DFT results

With PBEsol, we obtain for cubic SrF2 (Fm-3m, No. 225) (remark: doubtful) a computed bandgap of 6.84 eV.
As measured, bulk Si3N4 (amorphous) has a band gap of 5.0 eV (approximate value). With optB88-vdW, we obtain for a (0001)-oriented surface of β-Si3N4 (thickness t = 5.9 Å) a computed bandgap of 2.24 eV.
Experiment gives Ag2SO4 (Fddd) an optical gap of 3.86 eV (at room temperature, by diffuse reflectance, on a polycrystalline sample). With HSE06, we obtain for Ag2SO4 (Ccce, No. 68) a computed bandgap of 3.19 eV.
Measurements on SnSe (Pnma) find a band gap of 0.88 eV (B29). Calculations on α-SnSe (Pnma) with HSE06 (remark: doubtful: the k-points may have missed a band edge, or a crossing of bands) yield a computed bandgap of 0.97 eV.
When unstrained TaP (I41md) is measured, the band gap is 0 eV (metallic, no gap). With LDA, we obtain for TaP (P-6m2, No. 187) (in the MoP lattice) a computed bandgap of 0.00 eV.
With HSE06, we obtain for LuBiWO6 (Cc, No. 9) a computed bandgap of 3.92 eV.
Calculations on TlBa2IO6 (Fm-3m, No. 225) with HSE06 yield a computed bandgap of 2.08 eV.
In experiments on RbO3I (R3m), the band gap is 4.0 eV (powder). Calculations on RbO3I (R3m) with WC yield a computed bandgap of 1.60 eV.
Calculations on Na3AgC4 (R-3m, No. 166) with r2SCAN yield a computed bandgap of 2.99 eV.
Calculations on L12 Ag3Mg (Pm-3m, No. 221) with BLYP yield a computed bandgap of 0.00 eV.
With r2SCAN+rVV10, we obtain for CsK2Cd3As3 (P63/mcm) a computed bandgap of 0.23 eV.
Calculations on LiLa2VO6 (P2_1/c, No. 14) with HSE06 yield a computed bandgap of 3.27 eV.